- HoSe (Fm-3m, Z = 4, diffraction): unit cell volume (experimental) 182 Å³
- CdF2 (cubic, Fm-3m, Z = 4): unit cell volume (experimental) 156 Å³
- CaC12O8N6H26Br2 (P-1, Z = 1, 295 K, diffraction): unit cell volume (experimental) 561 Å³
- CuC3N10H5 (P21/c, 76 atoms per cell, 298 K, diffraction): unit cell volume (experimental) 810 Å³